Computed values

Cd<sub>4</sub>BeSe<sub>5</sub> (space group I-4, #82); r2SCAN+rVV10 and r2SCAN; conduction-band Fröhlich electron–phonon coupling constant: 0.441; electron polaron binding energy: 12 meV; polaron effective mass m*<sub>p</sub> (electron): 0.14 mₑ; dimensionless Fröhlich hole–phonon coupling constant: 1.02; hole polaron stabilization energy: 28 meV
Ti2CoIr3 (space group R-3m); AM05; DOS near E<sub>F</sub> (about ±0.2 eV): 1.292 states/eV per atom
HfPb<sub>2</sub>GeO<sub>8</sub> (space group Immm, #71); DSH; calculated minimum direct energy gap: 2.621 eV
K<sub>2</sub>NiFe(CN)<sub>6</sub> (space group Fm-3m, #225); HSE06 hybrid DFT; calculated E<sub>gap</sub>: 5.11 eV
TiV<sub>5</sub>Mo<sub>6</sub> (space group Immm, #71); r2SCAN meta-GGA; elastic modulus c<sub>44</sub>: 28.3 GPa; elastic modulus c<sub>55</sub>: 93.8 GPa; elastic modulus c<sub>66</sub>: 27.1 GPa
YSbSe<sub>3</sub> (space group P2<sub>1</sub>/m, #11), v<sub>Y</sub>, in the growth that favours it most; r2SCAN+rVV10 with HSE06 band edges (remark: further charges may be stable); defect formation energy at mid-gap: 0.53 eV
VCr<sub>2</sub>W<sub>3</sub>Pt<sub>6</sub> (space group C2/m, #12); DFT (PBEsol); mean atomic volume: 14.4 Å3/atom
Li<sub>2</sub>SrCeF<sub>8</sub> (space group I-4, #82); r2SCAN meta-GGA; calculated E<sub>gap</sub>: 3.03 eV
In<sub>3</sub>AsTeSe<sub>2</sub> (space group Cm, #8); r2SCAN + spin-orbit coupling (remark: The undoped crystal's own electrons and holes change the coefficient by 10 μV/K or more up to 10¹⁹ per cm³ at 900 K, and the second set's often at heavier doping and lower temperature too. Those values hang on the gap, and on giving electrons and holes the same relaxation time. r2SCAN usually makes a gap too narrow. HSE06 gives these bands a gap of 1.10 eV); undoped electrical conductivity over relaxation time along the best-conducting direction at 600 K: 0.0077 ×10¹⁸ per Ω m s; undoped electrical conductivity over relaxation time along the best-conducting direction at 900 K: 0.13 ×10¹⁸ per Ω m s; second-highest principal conductivity over scattering time at 600 K without doping: 0.0050 ×10¹⁸ per Ω m s; second-highest principal conductivity over scattering time at 900 K without doping: 0.084 ×10¹⁸ per Ω m s; undoped electrical conductivity over relaxation time along the third principal axis at 600 K: 0.0038 ×10¹⁸ per Ω m s; undoped electrical conductivity over relaxation time along the third principal axis at 900 K: 0.063 ×10¹⁸ per Ω m s
In3P2 (space group P-3m1); DFT (PBEsol) (remark: without LO-TO splitting); top zone-centre optical mode: 215 1/cm
LaWFe<sub>11</sub> (space group Imm2, #44); r2SCAN meta-GGA; slope of ln(magnetic moment) vs. ln(volume): 0.71; bulk modulus: 134 GPa
Na<sub>2</sub>Li<sub>2</sub>NpO<sub>5</sub> (space group Cm, #8), Pb<sub>Na</sub> (site 1 of 2), 1 in 8; HSE06 hybrid DFT; calculated E<sub>gap</sub> (HOMO-LUMO): 1.314 eV; cell spin magnetic moment: 5 μ_B; largest atomic spin magnetic moment: 1.693 μ_B
Al<sub>0.5</sub>N<sub>0.5</sub> glass, B<sub>i</sub>; HSE06 hybrid DFT (remark: this method missed its lab check in oxides; a learned potential made the glass; often inside a band); 1σ site-to-site variation in the vertical trap level above E<sub>V</sub>, charge state change +1 to +2: 0.24 eV
Mg3V2O8 (space group Cmce), Mg 2p core level, reference: magnesium, in space group 194; r2SCAN meta-GGA; E<sub>B</sub> referred to the valence-band maximum (VBM): 47.69 eV; core-level shift: -1.81 eV; initial-state contribution to the core-level shift: -3.97 eV; screening correction to the initial-state core-level shift: 2.16 eV
SrRhAgAs (space group P4/nmm, #129); r2SCAN meta-GGA; Sr 4d PDOS at E<sub>F</sub> (states/eV/Sr atom): 0.34; Rh 4d PDOS at E<sub>F</sub> (states/eV/Rh atom): 0.35; Ag 4d PDOS at E<sub>F</sub> (states/eV/Ag atom): 0.025; As 4s PDOS at E<sub>F</sub> (states/eV/As atom): 0.014; As 4p PDOS at E<sub>F</sub> (states/eV/As atom): 0.26
c-boron monoarsenide, C<sub>As</sub>-H<sub>i</sub>; HSE06 hybrid DFT; defect magnetic moment μ in the q = 0 state: 0 μ_B; defect magnetic moment μ in the q = -1 state: 1 μ_B
MgPt2Ga (space group I4/mmm); r2SCAN meta-GGA; Ga quadrupolar coupling constant C<sub>Q</sub> (absolute value): 5.75 MHz; highest NQR transition frequency for Ga: 2.88 MHz
KFe(CO3)(PO4) (space group P21); HSE06 hybrid DFT; maximum absolute local magnetic moment on Fe (atomic-sphere integration): 3.87 μ_B; maximum absolute local magnetic moment on O (atomic-sphere integration): 0.17 μ_B
Cu<sub>3</sub>ScSe<sub>3</sub> (space group R-3, #148); r2SCAN meta-GGA; magnetization M: 0.00 Bohr magnetons per atom
zinc-blende gallium(III) phosphide, diffusion of interstitial Au, q=-1; RPA+ on HSE06's orbitals (remark: HSE06's gap at that k-point is only 0.35 eV in one structure, and the RPA is unsure at small gaps; HSE06's own value at that k-point differs by 0.38 eV from that with the cell's usual sampling, so the defect's levels disperse or its state differs); activation energy for 3D migration: 1.16 eV
CaAl2As2 (space group R-3m); the RPA on the bulk modulus (on r2SCAN's orbitals); bulk modulus in the random-phase approximation: 68.2 GPa
MgCd<sub>3</sub>Hg<sub>2</sub>S<sub>6</sub> (space group P3m1, #156); HISS+SOC; mean atomic volume: 24.7 Å3/atom
Co<sub>5</sub>Pt<sub>4</sub> (space group I4/mmm, #139); r2SCAN meta-GGA; elastic shear modulus: 89.3 GPa; Young modulus: 237 GPa; Poisson's ratio: 0.33; calculated density: 15.2 g/cc; bulk modulus: 227 GPa; Ranganathan–Ostoja-Starzewski anisotropy index: 1.8
CoSi/Si(110) metal-semiconductor junction, with Al segregated at the interface; r2SCAN with HSE06 band edges (remark: this method failed its lab check); n-type Schottky barrier: 0.62 eV; p-type Schottky barrier: 0.50 eV
InGa<sub>2</sub>AlN<sub>2</sub>As<sub>2</sub> (space group Cm, #8); DFT (PBEsol); softest optical mode frequency at q = 0 (negative if unstable): 48.02 1/cm
Cu<sub>11</sub>O<sub>3</sub> (space group C2/c, #15); r2SCAN meta-GGA; mean atomic volume: 12.2 Å3/atom
MnAl<sub>6</sub>Si<sub>2</sub> (space group P-62m, #189); MACE-MPA-0 (machine-learned potential); mean atomic volume: 15.0 Å3/atom
Sc2Sb (space group P4/nmm), (001) surface, ending in Sc over Sb; r2SCAN meta-GGA; outward displacement of the outermost Sc atoms relative to the slab centre: -0.18 angstrom
maricite sodium nickel orthophosphate (space group Pnma, #62); r2SCAN+U; avg. Bader charge (Na): 0.89 e; avg. Bader charge (Ni): 1.42 e; avg. Bader charge (P): 3.86 e; avg. Bader charge (O): -1.54 e
α-zinc aluminum sulfide, v<sub>Zn</sub>; HSE06 hybrid DFT (remark: further charges may be stable); trap level E<sub>t</sub> − E<sub>v</sub> (+2/-2): 1.02 eV; trap depth E<sub>c</sub> − E<sub>t</sub> (+2/-2): 2.41 eV
Ir<sub>4</sub>Zn<sub>2</sub>InSn (space group P4/mmm, #123); r2SCAN meta-GGA; imaginary part of the dielectric constant due to interband transitions at 0.5 eV: 13; imaginary part of the dielectric constant due to interband transitions at 0.75 eV: 18; imaginary part of the dielectric constant due to interband transitions at 1 eV: 25; imaginary part of the dielectric constant due to interband transitions at 1.25 eV: 24; imaginary part of the dielectric constant due to interband transitions at 1.5 eV: 21; imaginary part of the dielectric constant due to interband transitions at 2 eV: 17
anatase (titania), +3% shear strain between [100] and [001]; r2SCAN meta-GGA (remark: without LO-TO splitting); top zone-centre optical mode: 633 1/cm [experiment: unstrained TiO2 (anatase, I41/amd): highest zone-centre phonon 639 cm⁻¹ (powder, Raman)]